| Crystal | Space group | measured | Method | 50 K vibrational entropy [J/(mol K)] | 100 K vibrational entropy [J/(mol K)] | 200 K vibrational entropy [J/(mol K)] | 298 K vibrational entropy [J/(mol K)] | 600 K vibrational entropy [J/(mol K)] | 1000 K vibrational entropy [J/(mol K)] |
|---|---|---|---|---|---|---|---|---|---|
| cubic Zr3Ni3Sb4 | I-43d | - | r2SCAN meta-GGA | 30 | 113 | 250 | 342 | 511 | 637 |
| euclase (BeAlSiO4(OH)) | - | standard entropy = 89 J/(mol K) (298.15 K, evaluated compilation) | r2SCAN meta-GGA | 0.9 | 10.8 | 46.8 | 88.2 | 197.1 | 297.0 |
| vacancy-ordered double perovskite Rb2ZrCl6 | - | - | r2SCAN+rVV10 | 74.7 | 167.4 | 293.4 | 376.2 | 529.2 | 642.6 |
| ZrTiS4 | C2/m | - | r2SCAN+rVV10 | 15.6 | 48.6 | 115.2 | 166.2 | 264.6 | 339.6 |
| cubic perovskite CsMnF3 | - | - | r2SCAN+U | 14.5 | 49.0 | 111.0 | 155.0 | 238.5 | 301.5 |
| RhRuF6 | R-3 | - | r2SCAN meta-GGA | 9.6 | 39.2 | 106.4 | 164.8 | 288.0 | 386.4 |
| triclinic C6H12MnN8O4 | P-1 | - | r2SCAN+rVV10 | 40 | 118 | 260 | 381 | 682 | 970 |
| RhBr3 | C2/m | - | r2SCAN+rVV10 | 20.4 | 55.6 | 110.4 | 147.2 | 214.8 | 265.6 |
| GeSb4Te6S | P-3m1 | - | r2SCAN+rVV10 | 104 | 253 | 442 | 557 | 764 | 917 |
| L10 NiCu | - | - | r2SCAN meta-GGA | 3.0 | 15.4 | 40.2 | 57.8 | 91.4 | 116.6 |
| ν-NdBO3 | - | - | r2SCAN meta-GGA | 6.0 | 23.0 | 58.5 | 88.5 | 155.0 | 212.5 |
| orthorhombic HgZnO2 | Pna2_1 | - | r2SCAN meta-GGA | 21.2 | 49.2 | 91.6 | 122.8 | 185.2 | 234.4 |
| cubic CeMgNi4 | F-43m | - | r2SCAN meta-GGA | 16.2 | 60.0 | 138.6 | 192.6 | 293.4 | 369.0 |
| hexagonal K3ZrIr2O9 | P6_3/mmc | - | r2SCAN meta-GGA | 24 | 93 | 230 | 340 | 573 | 756 |
| BaSrCu2S2F2 | P4mm | - | r2SCAN meta-GGA | 36.0 | 101.6 | 206.4 | 278.4 | 412.8 | 513.6 |
| VO(S2O7)(SO4) | P-1 | - | r2SCAN+rVV10 | 30 | 86 | 195 | 286 | 498 | 682 |
| filled skutterudite CeFe4P12 | Im-3 | - | r2SCAN meta-GGA | 10 | 53 | 190 | 316 | 583 | 792 |
| monoclinic Y(SeO3)2 | P2_1/c | - | r2SCAN meta-GGA | 18.0 | 58.5 | 136.8 | 198.9 | 333.0 | 441.9 |
| Ti6Ni7Al16 | Fm-3m | - | r2SCAN meta-GGA | 26 | 145 | 435 | 670 | 1140 | 1499 |
| CaSi2B2O8 | P-1 | CaSi2B2O8 (Pnma): standard entropy = 155.3 J/(mol K) (298.15 K, evaluated compilation) | r2SCAN meta-GGA | 4 | 21 | 74 | 135 | 296 | 443 |
| monoclinic BaZn(SeO3)2 | P2_1/c | - | r2SCAN meta-GGA | 35 | 95 | 190 | 262 | 413 | 534 |
| rhombohedral MgPt(BO3)2 | R-3 | - | r2SCAN meta-GGA | 4 | 21 | 71 | 122 | 248 | 362 |
| ZnTa2O6 | Pbcn | - | r2SCAN meta-GGA | 14.4 | 47.7 | 118.8 | 180.0 | 314.1 | 423.0 |
| In3AlSb4 | P-43m | - | r2SCAN+rVV10 | 60.0 | 138.4 | 252.0 | 326.4 | 462.4 | 564.0 |